{"formula": "MgPd2Cu", "sg": "Fm-3m", "case": "element: Cu", "xc": "r²SCAN, harmonic", "upper edge divided by lower edge of the lowest-frequency gap in the r2SCAN phonon spectrum (set to 1 without a gap)": 1.12, "vibrational zero-point energy at the r²SCAN level [meV atom⁻¹]": 31.5, "harmonic vibrational entropy at 298 K from r2SCAN [J/(mol K)]": 134.8, "average vibrational frequency of Cu (r2SCAN) [1/cm]": 161, "⟨F⟩_Cu (r²SCAN) [N/m]": 103, "square root of the one-axis MSD of copper atoms at 0 K calculated with the r²SCAN functional [angstrom]": 0.0434}
{"formula": "ordered Ga0.25Al0.75Sb", "sg": "#115", "xc": "PBEsol", "lowest optical phonon frequency at Γ (imaginary shown as negative) [1/cm]": 52.88, "directionally averaged linear coefficient of thermal expansion (CTE) at room temperature [ppm/K]": 4.636, "thermodynamic Grüneisen parameter γth at room temperature": 0.564, "Cp at room temperature [J/(mol K)]": 46.18, "entropy at 298.15 K [J/(mol K)]": 69.28}
{"formula": "V3W", "sg": "#225", "xc": "PET-OMAD-S (machine-learned potential)", "directionally averaged linear coefficient of thermal expansion (CTE) at room temperature [ppm/K]": 7.689, "thermodynamic Grüneisen parameter γth at room temperature": 1.600, "Cp at room temperature [J/(mol K)]": 93.68, "entropy at 298.15 K [J/(mol K)]": 120.20}
{"formula": "BrF5 (bromine pentafluoride)", "sg": "#79", "xc": "r²SCAN+rVV10, harmonic", "upper edge divided by lower edge of the lowest-frequency gap in the r2SCAN phonon spectrum (set to 1 without a gap)": 2.36, "vibrational zero-point energy at the r²SCAN level [meV atom⁻¹]": 56.9, "harmonic vibrational entropy at 298 K from r2SCAN [J/(mol K)]": 166.2}
{"formula": "ScCoH6", "sg": "#216", "xc": "r²SCAN, harmonic", "upper edge divided by lower edge of the lowest-frequency gap in the r2SCAN phonon spectrum (set to 1 without a gap)": 1.06, "vibrational zero-point energy at the r²SCAN level [meV atom⁻¹]": 173.9, "harmonic vibrational entropy at 298 K from r2SCAN [J/(mol K)]": 73.6, "r²SCAN-calculated harmonic lattice heat capacity Cv at 298 K [J/(mol K)]": 81.6}
{"formula": "Na5Co2S5", "sg": "#107", "xc": "PBEsol+DMFT at 600 K with a fixed double counting", "magnetic-ion share of the DMFT DOS at the gap edge where that share is smaller (0 if gapless or if a wide band sets the gap) [%]": 0.0, "electronic heat capacity coefficient by DMFT [mJ/(mol K²)]": 32}
{"formula": "Y2PaCH4", "sg": "#160", "xc": "PBEsol, quasi-harmonic to first order, at constant pressure", "Cp at room temperature (PBEsol) [J/(mol K)]": 112.0}
{"formula": "TmHg3", "sg": "#194", "xc": "PBEsol, quasi-harmonic to first order, at constant pressure, with the electrons' part, if any", "Cp at room temperature (PBEsol) [J/(mol K)]": 105.2}
{"formula": "CsPb2InO6", "sg": "#12", "xc": "PBEsol, harmonic, at constant volume", "harmonic Cv(298 K) from PBEsol [J/(mol K)]": 209}
{"formula": "ordered BaTe0.5Se0.5", "sg": "#123", "xc": "PET-OMAD-S (machine-learned potential)", "directionally averaged linear coefficient of thermal expansion (CTE) at room temperature [ppm/K]": 17.31, "thermodynamic Grüneisen parameter γth at room temperature": 1.685, "Cp at room temperature [J/(mol K)]": 50.44, "entropy at 298.15 K [J/(mol K)]": 99.04}
{"formula": "rock-salt tantalum monocarbide (TaC)", "sg": "#225", "case": "at 7.5 GPa", "measured": "TaC (B1, Fm-3m) at ambient pressure: linear thermal expansion coefficient 6.04 10⁻⁶/K; TaC (Fm-3m) at ambient pressure: standard entropy 10.1 cal/(mol K) (298 K); TaC (rock salt (B1), Fm-3m) at ambient pressure: heat capacity 36.76 J/(mol K) (298 K)", "xc": "PET-OMAD-S (machine-learned potential)", "directionally averaged linear coefficient of thermal expansion (CTE) at room temperature [ppm/K]": 5.934, "thermodynamic Grüneisen parameter γth at room temperature": 2.134, "Cp at room temperature [J/(mol K)]": 36.54, "entropy at 298.15 K [J/(mol K)]": 45.56}
{"formula": "NaI (sodium iodide)", "sg": "#225", "case": "at 0.5 GPa", "measured": "NaI (Fm-3m) at ambient pressure: Grüneisen parameter 1.59 (298.15 K, thermodynamic), heat capacity 52.1 J/(mol K) (298.15 K, evaluated compilation), standard entropy 98.5 J/(mol K) (298 K); NaI (NaCl type, Fm-3m) at ambient pressure: linear thermal expansion coefficient 47 10⁻⁶/K", "xc": "PET-OMAD-S (machine-learned potential)", "directionally averaged linear coefficient of thermal expansion (CTE) at room temperature [ppm/K]": 44.56, "thermodynamic Grüneisen parameter γth at room temperature": 1.923, "Cp at room temperature [J/(mol K)]": 52.68, "entropy at 298.15 K [J/(mol K)]": 96.82}